DFT results

tetragonal MnInBr₂F (P4/mmm) was studied in HSE06, where its calculated minimum vertical gap between the valence and conduction bands equals 1.72 eV.

Ba2TiSTe2Se (Immm) was studied in MS2, where its DOS near E_F (about ±0.2 eV) equals 0.128 states/eV per atom.

orthorhombic Y₃Nb₃Ru₁₀B₄ (Amm2) was studied in r²SCAN, where its Y 4d partial density of states at the Fermi level per eV per Y atom equals 0.34, its Nb 4d partial density of states at the Fermi level per eV per Nb atom equals 0.46, its Ru 4d partial density of states at the Fermi level per eV per Ru atom equals 0.54 and its B 2p partial density of states at the Fermi level per eV per B atom equals 0.23.

Within r²SCAN, orthorhombic La₃Ni₄P₄ (Immm) is found to have an elastic modulus c11 of 231 GPa, an elastic modulus c12 of 67.4 GPa, an elastic modulus c13 of 80.6 GPa, an elastic modulus c22 of 194 GPa, an elastic modulus c23 of 86.2 GPa and an elastic modulus c33 of 187 GPa.

Within r²SCAN, rhombohedral NdAlH₆ (R-3m) is found to have an elastic modulus c11 of 148 GPa, an elastic modulus c12 of 29.7 GPa, an elastic modulus c13 of 18.7 GPa, an elastic modulus c33 of 252 GPa, an elastic modulus c44 of 35.5 GPa and an elastic modulus c14 of -2.3 GPa.

TaNbNi2B2 (Amm2) was studied in r²SCAN, where its Ta 5d partial density of states at the Fermi level per eV per Ta atom equals 0.43, its Nb 4d partial density of states at the Fermi level per eV per Nb atom equals 0.55, its Ni 3d partial density of states at the Fermi level per eV per Ni atom equals 0.48 and its B 2p partial density of states at the Fermi level per eV per B atom equals 0.057.

monoclinic Na₂Ag₂CaBr₆ (C2/m) was studied in HSE06, where its calculated minimum vertical gap between the valence and conduction bands equals 4.17 eV and its bandgap calculated with spin–orbit coupling (SOC) equals 3.95 eV.

Within HSE06, rhombohedral SrCd₃O₄ (R-3c) is found to have a total magnetic moment per atom of 0.0 μB per atom.

SrAs (10-10) with a TiRu (110) overlayer was studied in r2SCAN+rVV10 (remark: this method failed a lab check: work of separation), where its separation work equals 2.21 J/m^2.

bismuth occupying germanium or silicon sites at the interface of silicon grown on (001)-oriented Si₀.₇₅Ge₀.₂₅ (1.66×10¹⁴ atoms/cm²) was studied in r²SCAN (remark: the alloy is an ordered stand-in), where its segregation energy E_seg from the Si₀.₇₅Ge₀.₂₅ interior equals -0.01 eV, its ΔE_seg (bulk Si → interface) equals -0.03 eV and its dopant energy in bulk Si relative to bulk Si₀.₇₅Ge₀.₂₅ equals 0.02 eV.

orthorhombic CrTe₂ (Cmce) was studied in r2SCAN+rVV10 (remark: elastically unstable), where its elastic modulus c44 equals -4.0 GPa, its elastic modulus c55 equals 16.2 GPa and its elastic modulus c66 equals 21.0 GPa.

Within SevenNet-0 (machine-learned potential), triclinic Zn₃GeO₄ (P1) is found to have a Hill-averaged shear modulus G_H of 24.41 GPa, an E_Hill of 64.97 GPa, a ν_VRH of 0.331, an aggregate compressional wave velocity V_P of 4.565 km/s, a S-wave velocity of the polycrystalline material of 2.296 km/s and a Debye temperature from elastic constants of 311.4 K.

CoPdPt14 (Amm2) was studied in r²SCAN, where its Co 3d orbital occupancy per atom equals 7.5, its mean energy of the filled cobalt 3d states measured from the Fermi level equals -2.94 eV, its Pd 4d orbital occupancy per atom equals 9.3, its mean energy of the filled palladium 4d states measured from the Fermi level equals -2.92 eV, its Pt 5d orbital occupancy per atom equals 8.9 and its mean energy of the filled platinum 5d states measured from the Fermi level equals -3.41 eV.

cubic YTiPtPd (F-43m) was studied in BLYP, where its volume per atom equals 20 Å3/atom.

monoclinic CrVSe₅ (P2₁/m) was studied in r2SCAN+rVV10, where its Cr 3d orbital occupancy per atom equals 4.8, its mean energy of the filled chromium 3d states measured from the Fermi level equals -1.99 eV, its V 3d orbital occupancy per atom equals 3.8, its mean energy of the filled vanadium 3d states measured from the Fermi level equals -2.09 eV, its Se 4p orbital occupancy per atom equals 4.3 and its mean energy of the filled selenium 4p states measured from the Fermi level equals -3.18 eV.

Rb2KPdCl5F (Cm) was studied in HSE06, where its formation energy equals -1.6 eV/atom.

tetragonal La₂MnPd₉ (P4/mmm) was studied in r²SCAN, where its DOS at E_F equals 0.50 per eV per atom.

orthorhombic SrCaGe (Pnma) (calculated at 300 K) was studied in r²SCAN, where its cubic anharmonicity of the forces at classical thermal amplitudes as a percentage of the harmonic term equals 18, its 4ph percentage of the scattering rate of heat-carrying modes equals 10 and its Wigner coherence term as a percentage of total κ_L equals 8.

Mobile electrons in rhombohedral PtS₂ (R-3m) was studied in r2SCAN+SOC (remark: The undoped crystal's own electrons and holes change the coefficient by 10 μV/K or more up to 10¹⁸ per cm³ at 900 K, and the second set's often at heavier doping and lower temperature too. Those values hang on the gap, and on giving electrons and holes the same relaxation time. r2SCAN usually makes a gap too narrow. HSE06 gives these bands a gap of 1.55 eV), where its max. power factor/τ (T = 300 K) equals 38 ×10¹⁰ W/(m K² s), its max. power factor/τ (T = 600 K) equals 97 ×10¹⁰ W/(m K² s) and its max. power factor/τ (T = 900 K) equals 140 ×10¹⁰ W/(m K² s).

ZnAl₂Se₄ (100) with a LiBr (100) overlayer was studied in r2SCAN+rVV10, where its separation work equals 0.17 J/m^2, its smallest cross-interface atomic separation equals 2.84 Å and its interface dipole barrier equals 0.29 eV.

Within r2SCAN+rVV10, rhombohedral PtIrTe₆ (R-3) is found to have an ε′(633 nm) of 6.2 and an imaginary part of the relative permittivity at 633 nm of 29.

CaGa2Sb2O7 (R32) was studied in r²SCAN (remark: without LO-TO splitting), where its highest phonon wavenumber at q = 0 (without LO–TO splitting) equals 874 cm⁻¹.

Within r²SCAN, hcp Ag (P6₃/mmc) (biaxially strained by -2% in the (11-20) plane) (remark: doubtful: the k-mesh, or the interpolation on it, may be too coarse) is found to have a unit-cell parameter a of 2.863 Å and a unit cell dimension c of 4.700 Å. Experiment gives unstrained Ag (P63/mmc) a = 2.93, c = 4.79 Å (diffraction).

Within r2SCAN+U, monoclinic Sr₂Co₂O₅ (C2) is found to have a ΔE_hull of 58 meV/atom and a crystallographic density D_x of 4.95 g/cm3.